NbNaKCl6 in P-31c was studied in r2SCAN+rVV10, where its computed direct band gap equals 0.43 eV.
RbCuAuBr6 in P1 was studied in DFT-HSE06, where its computed direct band gap equals 2.04 eV and its computed band-gap energy (incl. SOC) equals 1.85 eV.
Within DFT-HSE06, CsK2PuF6 in R3 is found to have a computed direct band gap of 3.52 eV.
Within DFT-HSE06, TaGaMg2N4 in Pmn2_1 is found to have a computed direct band gap of 4.50 eV, a computed band-gap energy (incl. SOC) of 4.32 eV and a computed smallest same-k valence-to-conduction gap with SOC of 4.47 eV.
Within DFT-HSE06, half-Heusler ZnLiAs is found to have a computed direct band gap of 1.59 eV and a computed band-gap energy (incl. SOC) of 1.50 eV. As measured, it has a band gap of 1.51 eV (300 K, optical absorption edge) and a band gap of 1.51 eV.
Within DFT-HSE06, Bi3Ag2LiS6 in C2/m is found to have a computed direct band gap of 1.88 eV, a computed band-gap energy (incl. SOC) of 0.75 eV and a computed smallest same-k valence-to-conduction gap with SOC of 1.35 eV.
Within DFT-HSE06, CoMg2Tl3F9 in P-3m1 is found to have a computed direct band gap of 5.01 eV and a computed band-gap energy (incl. SOC) of 5.00 eV.
SiTe4 in P-4 was studied in DFT-HSE06, where its computed direct band gap equals 0.41 eV.
Within DFT-r2SCAN, TaMgLiO4 in P4_122 is found to have a computed direct band gap of 5.03 eV.
Within DFT-HSE06, PmLaRb2Se4 in P2/m (remark: 4f levels left out) is found to have a computed direct band gap of 2.82 eV.
PrCu3ScTc3O12 in R-3 was studied in r2SCAN+U+rVV10 (remark: 4f levels left out), where its computed direct band gap equals 1.01 eV.
CuAl3Se5 in P1 was studied in DFT-HSE06, where its computed direct band gap equals 2.81 eV and its computed band-gap energy (incl. SOC) equals 2.78 eV.
Within DFT-r2SCAN, V2Ba5O4S8 in Cmce is found to have a computed direct band gap of 1.39 eV.
Within DFT-HSE06, EuInBr3 in Cmcm is found to have a computed direct band gap of 2.53 eV.
Sn2AgKCl6 in P1 was studied in DFT-HSE06, where its computed direct band gap equals 3.77 eV, its computed band-gap energy (incl. SOC) equals 3.66 eV and its computed smallest same-k valence-to-conduction gap with SOC equals 3.71 eV.
ScGdO3 in R-3c was studied in DFT-HSE06, where its computed direct band gap equals 5.47 eV.
CeLi2KSb2 in P-3m1 was studied in DFT-HSE06, where its computed direct band gap equals 1.29 eV.
TbPm2K3Se6 in C2/m was studied in DFT-HSE06 (remark: 4f levels left out), where its computed direct band gap equals 3.12 eV.
Within DFT-HSE06, Pb3O4 in Pbam is found to have a computed direct band gap of 2.57 eV.
PuMnTlCl6 in P-31c was studied in DFT-HSE06, where its computed direct band gap equals 3.57 eV.
Within DFT-HSE06, MgHgSe2 in Pmn21 is found to have a computed direct band gap of 1.32 eV, a computed band-gap energy (incl. SOC) of 1.26 eV and a computed smallest same-k valence-to-conduction gap with SOC of 1.26 eV.
GaLuO3 in P6_3cm was studied in GW (G₀W₀@r2SCAN), where its computed direct band gap equals 5.25 eV, its quasiparticle weight at the valence band maximum equals 0.78, its Z(CBM) equals 0.84, its computed band-gap energy (incl. SOC) equals 5.02 eV and its computed smallest same-k valence-to-conduction gap with SOC equals 5.02 eV.
Within DFT-HSE06, SrPdO3 in Cmcm is found to have a computed direct band gap of 2.11 eV and a computed band-gap energy (incl. SOC) of 2.12 eV.
CaMnO(AsO4) in P212121 was studied in DFT-HSE06, where its computed direct band gap equals 3.12 eV.